Calculated properties

[PET-OMAD-S (machine-learned potential)] Y2ScInN4 (R-3m): shear modulus (Hill average) = 101.4 GPa, Young's modulus (Hill average) = 253.2 GPa, elastic constant C11 = 323.7 GPa, elastic constant C12 = 100.0 GPa, elastic constant C13 = 87.90 GPa, elastic constant C33 = 311.5 GPa
[PBEsol] BeZnSe2 (P3m1): shear modulus (Hill average) = 36.74 GPa, Young's modulus (Hill average) = 93.97 GPa, elastic constant C11 = 118.8 GPa, elastic constant C12 = 47.98 GPa, elastic constant C13 = 37.31 GPa
[MACE-MPA-0 (machine-learned potential)] TaCoCuAl (#99): shear modulus (Hill average) = 79.37 GPa, Young's modulus (Hill average) = 207.7 GPa, elastic constant C11 = 252.5 GPa, elastic constant C12 = 133.3 GPa, elastic constant C13 = 142.7 GPa, elastic constant C33 = 289.4 GPa
[PET-OMAD-S (machine-learned potential)] β-KBiS₂: shear modulus (Hill average) = 24.39 GPa, Young's modulus (Hill average) = 60.73 GPa, elastic constant C11 = 77.05 GPa, elastic constant C12 = 21.06 GPa, elastic constant C13 = 23.85 GPa, elastic constant C33 = 66.34 GPa
[PBEsol] ordered Ge₀.₂₅Si₀.₇₅ (#115), under biaxial strain of +2.4% in the (110) plane: shear modulus (Hill average) = 56.21 GPa, Young's modulus (Hill average) = 135.5 GPa, energy relative to the unstrained cell = 11.25 meV/atom, mean in-plane stress, positive in tension = 3.508 GPa, Poisson's ratio (Hill average) = 0.205, longitudinal speed of sound in a polycrystal = 7.023 km/s
[PET-OMAD-S (machine-learned potential)] AgMo (#129): shear modulus (Hill average) = 47.16 GPa, Young's modulus (Hill average) = 129.1 GPa, elastic constant C11 = 237.9 GPa, elastic constant C12 = 173.4 GPa, elastic constant C13 = 138.2 GPa, elastic constant C33 = 163.1 GPa
[PBEsol] alpha-LiGaO₂: shear modulus (Hill average) = 82.22 GPa, Young's modulus (Hill average) = 204.9 GPa, elastic constant C11 = 336.6 GPa, elastic constant C12 = 99.50 GPa, elastic constant C13 = 43.22 GPa
[SevenNet-0 (machine-learned potential)] WMoNSi (Pmm2): shear modulus (Hill average) = 51.64 GPa, Young's modulus (Hill average) = 145.4 GPa, Poisson's ratio (Hill average) = 0.408, longitudinal speed of sound in a polycrystal = 5.729 km/s, transverse speed of sound in a polycrystal = 2.259 km/s, elastic Debye temperature = 322.5 K
[PET-OMAD-S (machine-learned potential)] scheelite-type BaWO₄ (#88): shear modulus (Hill average) = 24.49 GPa, Young's modulus (Hill average) = 64.72 GPa, elastic constant C11 = 93.95 GPa, elastic constant C12 = 56.58 GPa, elastic constant C13 = 41.57 GPa, elastic constant C33 = 81.07 GPa
[PET-OMAD-S (machine-learned potential)] W₄Nb (#166): shear modulus (Hill average) = 103.3 GPa, Young's modulus (Hill average) = 274.2 GPa, elastic constant C11 = 402.5 GPa, elastic constant C12 = 195.5 GPa, elastic constant C13 = 197.1 GPa, elastic constant C33 = 400.2 GPa
[PBE] LuAlN2 (P4/mmm), on the lattice of ScAlN2: shear modulus (Hill average) = 204.8 GPa, Young's modulus (Hill average) = 499.5 GPa, elastic constant C11 = 573.3 GPa, elastic constant C12 = 182.6 GPa, elastic constant C13 = 144.3 GPa
[PBEsol] chalcopyrite CuGaTe2 (I-42d): shear modulus (Hill average) = 26.59 GPa, Young's modulus (Hill average) = 68.86 GPa, elastic constant C11 = 79.16 GPa, elastic constant C12 = 44.83 GPa, elastic constant C13 = 44.45 GPa; vs experimental value: Young's modulus 60.4 GPa (chalcopyrite, ultrasound)
[PET-OMAD-S (machine-learned potential)] GaIn₂P₃ (#156): shear modulus (Hill average) = 33.59 GPa, Young's modulus (Hill average) = 86.59 GPa, elastic constant C11 = 118.0 GPa, elastic constant C12 = 45.01 GPa, elastic constant C13 = 38.96 GPa, elastic constant C33 = 133.9 GPa
[PBEsol] carobbiite (KF): shear modulus (Hill average) = 18.23 GPa, Young's modulus (Hill average) = 46.37 GPa, elastic constant C11 = 71.61 GPa, elastic constant C12 = 14.94 GPa, elastic constant C44 = 13.47 GPa, Poisson's ratio (Hill average) = 0.272; vs experimental value: shear modulus 16.7 GPa (rock salt, 295 K, Hill average of single-crystal constants, ultrasonic pulse), Young's modulus 41 GPa, C11 65.6 GPa (single crystal, 300 K), C12 14.9 GPa (rock salt, single crystal), C44 12.32 GPa (cubic, single crystal, 295 K), Poisson's ratio 0.274 (298 K)
[PBEsol] perovskite CsCdF₃: shear modulus (Hill average) = 25.86 GPa, Young's modulus (Hill average) = 68.16 GPa, elastic constant C11 = 110.7 GPa, elastic constant C12 = 38.24 GPa, elastic constant C44 = 20.57 GPa; vs experimental value: shear modulus 28.5 GPa (single crystal), C11 107.8 GPa (elastic wave velocities), C12 40.5 GPa (elastic wave velocities), C44 25 GPa (elastic wave velocities)
[PET-OMAD-S (machine-learned potential)] NaSnN (#186): shear modulus (Hill average) = 40.61 GPa, Young's modulus (Hill average) = 98.28 GPa, elastic constant C11 = 162.6 GPa, elastic constant C12 = 37.62 GPa, elastic constant C13 = 9.36 GPa, elastic constant C33 = 95.93 GPa
[MACE-MPA-0 (machine-learned potential)] LaCd₂Ge₂ (#164): shear modulus (Hill average) = 27.38 GPa, Young's modulus (Hill average) = 70.67 GPa, elastic constant C11 = 113.3 GPa, elastic constant C12 = 40.94 GPa, elastic constant C13 = 35.46 GPa, elastic constant C33 = 70.77 GPa
[PET-OMAD-S (machine-learned potential)] Pt, 5 GPa: shear modulus (Hill average) = 46.44 GPa, Young's modulus (Hill average) = 132.3 GPa, elastic constant C11 = 328.9 GPa, elastic constant C12 = 273.6 GPa, elastic constant C44 = 65.71 GPa, Poisson's ratio (Hill average) = 0.424; vs experimental value: Pt (Fm-3m) at ambient pressure: shear modulus 62 GPa, Poisson's ratio 0.39 (298 K, annealed); Pt (fcc, Fm-3m) at ambient pressure: Young's modulus 172 GPa, C11 346.7 GPa (298 K), C12 254 GPa, C44 76 GPa
[PET-OMAD-S (machine-learned potential)] α-Ta, 16 GPa: shear modulus (Hill average) = 34.87 GPa, Young's modulus (Hill average) = 99.67 GPa, elastic constant C11 = 272.7 GPa, elastic constant C12 = 216.0 GPa, elastic constant C44 = 40.01 GPa, Poisson's ratio (Hill average) = 0.429; vs experimental value: Ta (Im-3m) at ambient pressure: shear modulus 70 GPa; Ta (bcc, Im-3m) at ambient pressure: Young's modulus 190 GPa (293 K), C11 267 GPa (single crystal, 298 K), C12 161 GPa (single crystal, 298 K), C44 81.8 GPa (single crystal, 300 K, adiabatic), Poisson's ratio 0.35 (soft annealed)
[PET-OMat-S (machine-learned potential)] HfVCSi (#123): shear modulus (Hill average) = 69.81 GPa, Young's modulus (Hill average) = 180.6 GPa, elastic constant C11 = 203.1 GPa, elastic constant C12 = 135.8 GPa, elastic constant C13 = 51.53 GPa, elastic constant C33 = 454.1 GPa
[PBEsol] LiHgAs (F-43m): shear modulus (Hill average) = 26.13 GPa, Young's modulus (Hill average) = 67.26 GPa, elastic constant C11 = 79.83 GPa, elastic constant C12 = 39.05 GPa, elastic constant C44 = 30.84 GPa, Poisson's ratio (Hill average) = 0.287
[PBE] ordered Cs₀.₇₅K₀.₂₅Cl (#221): shear modulus (Hill average) = 6.63 GPa, Young's modulus (Hill average) = 17.06 GPa, highest zone-centre vibration of the computed cell = 116.9 cm⁻¹, energy of mixing from KCl and CsCl in the Fm-3m structure = 25.04 meV/atom, Poisson's ratio (Hill average) = 0.287, longitudinal speed of sound in a polycrystal = 2.772 km/s
[PBEsol] Na₂HgO₂ (#139): shear modulus (Hill average) = 22.75 GPa, Young's modulus (Hill average) = 58.82 GPa, elastic constant C11 = 76.12 GPa, elastic constant C12 = 18.92 GPa, elastic constant C13 = 22.95 GPa
[PET-OMAD-S+D3(BJ) (machine-learned potential)] CuAlI₄ (#12): shear modulus (Hill average) = 19.60 GPa, Young's modulus (Hill average) = 49.68 GPa, Poisson's ratio (Hill average) = 0.267
[PBE] NaCl-type SrTe: shear modulus (Hill average) = 20.23 GPa, Young's modulus (Hill average) = 50.24 GPa, elastic constant C11 = 75.17 GPa, elastic constant C12 = 11.00 GPa, elastic constant C44 = 14.73 GPa
[PBEsol] MgGeN₂ (#156): shear modulus (Hill average) = 71.84 GPa, Young's modulus (Hill average) = 183.9 GPa, elastic constant C11 = 251.4 GPa, elastic constant C12 = 97.85 GPa, elastic constant C13 = 68.17 GPa
[Stillinger-Weber (force field)] Cd₅S₂Se₂Te (#119): shear modulus (Hill average) = 30.47 GPa, Young's modulus (Hill average) = 76.75 GPa, elastic constant C11 = 92.91 GPa, elastic constant C12 = 27.29 GPa, elastic constant C13 = 37.48 GPa, elastic constant C33 = 88.23 GPa
[PBEsol] Si: shear modulus (Hill average) = 61.61 GPa, Young's modulus (Hill average) = 151.6 GPa, elastic constant C11 = 156.4 GPa, elastic constant C12 = 62.36 GPa, elastic constant C44 = 73.83 GPa; vs experimental value: shear modulus 66.7 GPa (298 K, Voigt-Reuss-Hill average), Young's modulus 160 GPa (300 K, nominal value), C11 165 GPa (diamond, single crystal), C12 63.93 GPa (298 K), C44 79 GPa (A4 (diamond), single crystal)
[PET-OMAD-S (machine-learned potential)] elpasolite Rb₂NaInF₆, in the Cs₂NaInF₆ lattice: shear modulus (Hill average) = 17.28 GPa, Young's modulus (Hill average) = 42.75 GPa, elastic constant C11 = 51.32 GPa, elastic constant C12 = 15.00 GPa, elastic constant C44 = 16.71 GPa, Poisson's ratio (Hill average) = 0.237
[PET-OMAD-S (machine-learned potential)] ZrTaC₂ (#123): shear modulus (Hill average) = 161.5 GPa, Young's modulus (Hill average) = 401.8 GPa, elastic constant C11 = 459.4 GPa, elastic constant C12 = 220.3 GPa, elastic constant C13 = 97.61 GPa, elastic constant C33 = 604.1 GPa
[PET-OMAD-S (machine-learned potential)] fluorite-type CoSi2 (Fm-3m): shear modulus (Hill average) = 83.92 GPa, Young's modulus (Hill average) = 220.1 GPa, elastic constant C11 = 278.6 GPa, elastic constant C12 = 152.8 GPa, elastic constant C44 = 101.8 GPa, Poisson's ratio (Hill average) = 0.312; vs experimental value: Young's modulus 160 GPa, C11 225 GPa (single crystal, 298 K, ultrasonic), C12 138 GPa (single crystal, 298 K, ultrasonic), C44 84 GPa (single crystal, 298 K, ultrasonic)
[PET-OMAD-S (machine-learned potential)] AlB2-type NbB₂: shear modulus (Hill average) = 184.2 GPa, Young's modulus (Hill average) = 444.5 GPa, elastic constant C11 = 523.3 GPa, elastic constant C12 = 99.27 GPa, elastic constant C13 = 175.3 GPa, elastic constant C33 = 344.8 GPa; vs experimental value: Young's modulus 637 GPa (ε, AlB2 type)